| formula | space group | system | measured | method | remark | volume [Å³ per atom] |
|---|---|---|---|---|---|---|
| cubic Ga3Y2La3O12 | Ia-3d, #230 | - | - | r²SCAN | - | 14.1 |
| AlGa3SbAs3 | Pm | - | - | PET-OMat-S (machine-learned potential) | - | 25.2 |
| NaRhS2 | P-3m1 | - | - | r²SCAN | - | 17.8 |
| LuS2 | C2/m | - | - | MACE-MPA-0+D3(BJ) (machine-learned potential) | - | 21.1 |
| hexagonal Pb3ZnLa5 | P6_3/mcm, #193 | -1.6% biaxial strain parallel to (0001) | - | r²SCAN+rVV10 | - | 31.3 |
| tetragonal Cu3LaSr2O6 | P4/mmm, #123 | - | - | r²SCAN+U | - | 14.4 |
| MgRhSn2 | P21/c | - | - | r²SCAN | - | 20.5 |
| tetragonal Ti2Bi2O7 | P4_12_12, #92 | - | - | r²SCAN | - | 12.9 |
| tetragonal Ti2YSi2 | I4/mmm, #139 | - | - | r²SCAN | - | 18.5 |
| orthorhombic Ag2IrMg8 | Immm, #71 | - | - | r²SCAN | - | 19.1 |
| Hf4ZrS9Te | P3m1 | -1% biaxial strain in the (0001) plane | - | rev-vdW-DF2 | - | 22.6 |
| trigonal SnB2O3F2 | P31m, #157 | - | - | r²SCAN+rVV10 | - | 10.2 |
| hexagonal Mo2WS6 | P-6m2, #187 | - | - | GFN1-xTB (tight binding) | doubtful: it relaxed to a cell whose proportions differ from the given one's by over 8% | 17.8 |
| orthorhombic Bi4Cd3Ba2 | Cmce, #64 | - | - | r²SCAN+rVV10 | - | 31.5 |
| hexagonal VLaB4 | P6/mmm, #191 | - | - | r²SCAN | - | 10.4 |
| BiCrO3 | R3c | - | BiCrO3 (C2/c): volume = 11.77 Å³/atom (80 K, diffraction) | PET-OMat-S (machine-learned potential) | not the ground state | 12.5 |
| Rb3Na2I5 | Immm | - | - | r²SCAN+rVV10 | - | 40.2 |
| HfCoNiSi2 | Cccm | +2.4% biaxial strain in the (001) plane | - | MACE-MPA-0 (machine-learned potential) | - | 14.0 |
| Hf4GaC2 | Cmcm | - | - | r²SCAN | - | 15.7 |
| Ce(NH3)3Cl3 | P-1 | - | - | r²SCAN+rVV10 | - | 13.2 |
| trigonal Al2GaN2P | P3m1, #156 | - | - | PBEsol | - | 13.6 |
| C14H15N5O4 | P-1 | - | - | r²SCAN+rVV10 | - | 9.2 |
| GeO2 | P21 | - | GeO2 (P42/mnm): volume = 9.23 Å³/atom (diffraction) | PET-OMAD-S (machine-learned potential) | - | 16.3 |
| monoclinic Bi2Co | C2/m, #12 | - | - | r²SCAN+rVV10 | - | 23.8 |
| MgFeSn2O6 | P1 | - | - | r²SCAN+U | - | 11.5 |
| trigonal Mn2AgCs3Br9 | P-3m1, #164 | - | - | r²SCAN+U+rVV10 | - | 30.9 |
| monoclinic PtSnHf2Se8 | P2/m, #10 | uniaxial strain ε = +2.4% along [100] | - | r²SCAN+rVV10 | - | 25.0 |
| PH4Br | P4/nmm | - | - | r²SCAN+rVV10 | - | 12.7 |
| monoclinic Ca2AgNi2V2O12As | P2_1/c, #14 | - | - | r²SCAN+U | - | 12.5 |
| tetragonal PtZrGe2 | P4/nmm, #129 | - | - | TM | - | 16.9 |
| tetragonal AlNi3Te4 | I-42m, #121 | - | - | PBEsol | - | 23.9 |
| laitakarite (Bi4Se2S) | - | - | - | GFN1-xTB (tight binding) | - | 26.5 |